First-principles data

Formula, Symmetry, System, Theory, Remark, Result, observed
ordered Cs2.5K0.5Bi, No. 187, -, r2SCAN+rVV10 shifted to the HSE06 gap, -, "refractive index for 589 nm light polarised normal to the c axis 1.95; n (E ∥ c, λ = 589 nm) 2.75", -
BiGeF5, No. 1, holes, r2SCAN+SOC, "The holes are so heavy that they may hop rather than move in bands, which the calculation assumes", thermoelectric power (TEP) at 300 K with doping of 1e+18 per cubic centimetre 704 μV/K; thermoelectric power (TEP) at 300 K with doping of 1e+19 per cubic centimetre 506 μV/K; thermoelectric power (TEP) at 300 K with doping of 1e+20 per cubic centimetre 312 μV/K; thermoelectric power (TEP) at 300 K with doping of 1e+21 per cubic centimetre 139 μV/K, -
CuCNS, P63mc, -, DD-r2SCANH, -, calculated largest energy gap near the Fermi level 4.247 eV; calculated HOMO-LUMO energy gap ΔEHL 4.247 eV, band gap = 3.6 eV
Cu2(NO3)4·5H2O, C2/c, -, r2SCAN+rVV10, -, second-order elastic constant C11 56.8 GPa; second-order elastic constant C12 20.0 GPa; second-order elastic constant C13 16.2 GPa; second-order elastic constant C22 59.6 GPa; second-order elastic constant C23 12.6 GPa; second-order elastic constant C33 33.1 GPa, -
Mg2AuIn, No. 225, -, HSEsol+SOC, -, calculated bandgap 0.00 eV, -
CsNa2SbSe4, I-42m, -, HSE, -, calculated lowest direct bandgap 2.733 eV, -
C24H32N8O6S2, No. 2, -, r2SCAN+rVV10, -, energy above hull (E_hull) 246 meV per atom; cohesive energy (E_coh) 4.65 eV per atom; D_calc 1.45 g cm⁻³, -
Rb2K2Au4SeS3, Imm2, -, GGA-PBEsol, -, bulk modulus 15 GPa, -
BaZn2Sb2, Pnma, -, r2SCAN+SOC, "The undoped crystal's own electrons and holes change the coefficient by 10 μV/K or more up to 10¹⁹ per cm³ at 300 K, up to 10²⁰ at 600 K and up to 10²⁰ at 900 K, and the second set's often at heavier doping and lower temperature too. Those values, of which some even have their sign reversed, hang on the overlap, and on giving electrons and holes the same relaxation time. r2SCAN can close a real gap. HSE06 gives these bands a gap of 0.05 eV", Seebeck tensor component Saa at 300 K without doping 64 μV/K; Seebeck tensor component Saa at 600 K without doping 91 μV/K; Seebeck tensor component Saa at 900 K without doping 94 μV/K; intrinsic Sbb(300 K) -117 μV/K; intrinsic Sbb(600 K) -138 μV/K; intrinsic Sbb(900 K) -138 μV/K, -
MoGaO4, No. 65, -, PBEsol+DMFT, -, maximum long-time d-shell magnetic moment in the paramagnetic phase 0.241 μB; max. instantaneous d moment 1.595 μB; quasiparticle mass enhancement 1/Z 1.223, -
Au3SnBiSb, No. 63, -, MACE-MPA-0 (machine-learned potential), -, formation energy -0.07 eV per atom, -
Ti2Nb2VB6, Cmmm, -, r²SCAN, -, per-atom electron population of the occupied Ti(3d) states 2.8; barycentre of the filled part of the Ti 3d band referenced to the Fermi energy -1.88 eV; per-atom electron population of the occupied Nb(4d) states 4.2; barycentre of the filled part of the Nb 4d band referenced to the Fermi energy -2.81 eV; per-atom electron population of the occupied V(3d) states 3.8; barycentre of the filled part of the V 3d band referenced to the Fermi energy -2.65 eV, -